r2SCAN run on BaNiGe in Pnma, (001)-oriented surface, top layer Ba, then Ge finished: electron work function = 2.20 eV
HSE06 run on MgTe in P63/m finished: calculated energy gap = 3.49 eV [lab value: MgTe (F-43m): band gap = 3.6 eV]
r2SCAN+rVV10 run on Ca4BiSbS in I4mm finished: magnitude of C_Q(Sb) = 160 MHz, highest zero-field quadrupole resonance frequency of the Sb nuclei = 48.1 MHz, principal component of the electric field gradient at the sulfur site = 4.28 ×10²¹ V/m², asymmetry parameter of the electric field gradient at S = 0.00, magnitude of C_Q(S) = 7.18 MHz, highest zero-field quadrupole resonance frequency of the S nuclei = 3.59 MHz
r2SCAN+rVV10 run on CsRbPbS₂ in C2/m finished: distance to the convex hull = 79 meV atom⁻¹, E_coh = 3.17 eV/atom, D_calc = 3.96 g/cc, SOC-corrected formation energy = -0.973 eV/atom
r2SCAN run on Zr₂Au in C2/m finished: mean Bader atomic volume of zirconium = 18.9 Å^3, mean Bader atomic volume of gold = 25.3 Å^3
r2SCAN run on Pd₁₄AgSn in P4/mmm finished: Pd 4d projected DOS at the Fermi level (states/eV per Pd atom) = 1.32, Ag 4d projected DOS at the Fermi level (states/eV per Ag atom) = 0.086, Sn 5s projected DOS at the Fermi level (states/eV per Sn atom) = 0.11, Sn 5p projected DOS at the Fermi level (states/eV per Sn atom) = 0.22
r2SCAN+rVV10 run on Sr2Pd3Bi4 in Fmmm finished: nearest-neighbour bond length d(Pd–Bi) = 2.74 Å, nearest-neighbour bond length d(Sr–Bi) = 3.52 Å
r2SCAN run on Ag2GaBO4 in I-4 (remark: doubtful) finished: direction-averaged hole mass m_h (harmonic mean) = 3.067 m_0